KCa₂AcSe₄ in #10
functional: r2SCAN+rVV10
energy above hull: 55 meV/atom
cohesive energy: 4.66 eV/atom
density: 4.72 g/cm³
formation energy with spin-orbit coupling: -2.159 eV/atom

ordered In₀.₀₆₂₅Ga₀.₉₃₇₅N in #229
functional: r2SCANh
energy of formation: -0.16 eV per atom

Ca₂PtSnO₆ in #14
functional: r²SCAN
shear modulus: 77.3 GPa
Young's modulus: 202 GPa
Poisson ratio: 0.31
density: 6.79 g/cm³
hydrostatic bulk modulus: 174 GPa
universal anisotropy index: 0.32

Mn₂VCl₆ in #12
functional: HSE06
computed least direct gap: 3.62 eV

Ni2O3 in P2/m
functional: r2SCAN+U
computed band gap: 1.11 eV

Ba₂ZnSe₃ in #62, 300 K
functional: r2SCAN+rVV10
median free path (heat carriers): 22 nm
median speed (heat carriers): 1.7 km/s
median lifetime (heat carriers): 12 ps

AgTaO3/BaTiO3 on AgTaO3(001)
functional: a dielectric-dependent hybrid + spin-orbit coupling
hole barrier from the first layer into the second: 0.253 eV
computed first layer's gap: 3.324 eV
computed second layer's gap: 3.197 eV

KNdPdO₃ in #12, n-type carriers
functional: r2SCAN + spin-orbit coupling
remark: The undoped crystal's own electrons and holes change the coefficient by 10 μV/K or more up to 10¹⁹ per cm³ at 900 K, and the second set's often at heavier doping and lower temperature too. Those values hang on the gap, and on giving electrons and holes the same relaxation time. r2SCAN usually makes a gap too narrow. In the DFT code and without spin-orbit coupling, HSE06 gives these bands a gap of 2.35 eV
Seebeck coefficient at 300 K (doping 1e+18 per cm³): -614 μV/K
Seebeck coefficient at 300 K (doping 1e+19 per cm³): -416 μV/K
Seebeck coefficient at 300 K (doping 1e+20 per cm³): -222 μV/K
Seebeck coefficient at 300 K (doping 1e+21 per cm³): -45 μV/K

Eu3Ga5 in Cmcm
functional: r²SCAN
net moment: 0.00 μB per atom

Sr₂Mo₂O₅N in #47
functional: r2SCAN+U
field gradient Vzz (Sr): -0.91 ×10²¹ V/m²
field gradient's asymmetry (Sr): 0.54
quadrupole coupling size (Sr): 6.74 MHz
highest NQR line (Sr): 1.10 MHz
field gradient Vzz (N): -3.94 ×10²¹ V/m²
field gradient's asymmetry (N): 0.06

Ba₃NiTe₄ in #59
functional: r²SCAN
largest atomic moment: 0.72 μB
magnetisation: 0.00 T
size of the spin polarisation at Fermi level: 0.00 %
lead of parallel spins over the best other order: -31 meV per magnetic atom

La₂Ti₃O₉ in #2
functional: r2SCAN shifted to the HSE06 gap
refractive index at long wavelengths: 2.10
electronic permittivity: 4.42
refractive index at 589 nm: 2.15
birefringence at long wavelengths: 0.091
birefringence at 589 nm: 0.101
Abbe number: 29

YZn6Ga2 in P4/mmm
functional: r²SCAN
mean Bader basin volume (Y): 16.5 Å³
mean Bader basin volume (Zn): 15.1 Å³
mean Bader basin volume (Ga): 19.7 Å³

CsCl-type CsBr
functional: AM05
energy of formation: -1.73 eV per atom
observed: formation enthalpy -405.8 kJ/mol (298.15 K, evaluated thermochemical data)

ZnTi(BO₃)₂ in #14, F_O, atomic position 4e: 0.06, 0.67, 0.9
functional: HSE06
remark: further charges may be stable
transition level above valence band (+1/0): 3.40 eV
transition level below conduction band (+1/0): 0.99 eV

Ta₄WGa₃C (101̄0) in #182
functional: r²SCAN
surface energy: 2.35 J/m²

ordered In₀.₅Ga₀.₅Se₀.₁₂₅Te₀.₈₇₅ in #6, In_Ga⁰ (site 2 of 4), 32-atom supercell, referenced to the pure elements
functional: rVV10
defect formation energy: 0.07 eV

RbPbTiCl6 in P1
functional: r2SCAN+U+rVV10
hole mass (at 4° from [01−1]): 3.7 m_e
hole mass (at 9° from the normal to the bc plane): 16 m_e
hole mass (at 9° from [011]): 34 m_e

ordered GeS₀.₂₅Se₀.₂₅Te₀.₅ in #115
functional: r²SCAN
density of states within about 0.2 eV of the Fermi level: 0.281 states/eV per atom

C₂₂H₁₄N₈O₁₄ in #2
functional: r2SCAN+rVV10
distance to the next valence band: 0.02 eV

InAs/InAs₀.₄₃₇₅P₀.₅₆₂₅ heterojunction grown on InAs₀.₄₃₇₅P₀.₅₆₂₅(001)
functional: HSE06 + spin-orbit coupling
electron barrier from the first layer into the second: 0.264 eV
hole barrier from the first layer into the second: 0.296 eV
computed first layer's gap: 0.316 eV
computed second layer's gap: 0.876 eV

ordered PbZr₀.₂Ti₀.₈O₃ in #35
functional: GW (G0W0 from r2SCAN)
computed band gap: 3.61 eV

AgPd(BF₄)F₂ in #1
functional: r²SCAN
electron mass (at 5° from b): 5.8 m_e
electron mass (at 12° from the normal to the bc plane): 30 m_e

ZrPd₃Au₃ in #176
functional: r²SCAN
energy of formation: -0.43 eV per atom

K₂TlGaBr₄ in #10
functional: r2SCAN+rVV10 shifted to the HSE06 gap
refractive index at long wavelengths: 1.91
electronic permittivity: 3.64
refractive index at 589 nm: 1.97
birefringence at long wavelengths: 0.001
birefringence at 589 nm: 0.001
Abbe number: 19

Ag₃(SO₄)F in #215, holes
functional: HSE06 + spin-orbit coupling
Seebeck coefficient at 600 K (doping 1e+18 per cm³): 736 μV/K
Seebeck coefficient at 600 K (doping 1e+19 per cm³): 538 μV/K
Seebeck coefficient at 600 K (doping 1e+20 per cm³): 342 μV/K
Seebeck coefficient at 600 K (doping 1e+21 per cm³): 171 μV/K

VOF3 in P41
functional: r2SCAN shifted to the HSE06 gap
onset of direct absorption at 1 per μm: 5.22 eV
computed onset above band gap: 0.08 eV
onset of direct absorption at 10 per μm: 5.39 eV
direct absorption at 589 nm: 0.00 per μm
efficiency of an ideal solar cell 0.5 μm thick by direct absorption: 0.0 %

ZrS₂Br₂ in #12, atomically thin sheet, 3-layer stack
functional: HSE06+D3
cleavage energy: 0.17 J/m²

CeNbO₄ in #15
functional: r2SCAN+U
gap slope with pressure: -78.6 meV/GPa
computed gap slope with log volume: 8.49 eV
computed least direct gap slope with log volume: 8.63 eV
log moment slope with log volume: 0.02
hydrostatic bulk modulus: 108 GPa

Li₉Si₂Ge in #71
functional: LDA
volume: 13.8 Å³ per atom

Ti2Mo2N3 in I4/mmm
functional: PBEsol
elastic constant C33: 672.3 GPa
elastic constant C44: 130.6 GPa
Poisson's ratio (Hill average): 0.253
longitudinal speed of sound in a polycrystal: 8.573 km/s
transverse speed of sound in a polycrystal: 4.928 km/s
elastic Debye temperature: 744.5 K

cubic Y₃Al₅O₁₂ (110)/tetragonal CuInS₂ (101) interface
functional: r2SCAN+rVV10
shortest distance across: 2.03 Å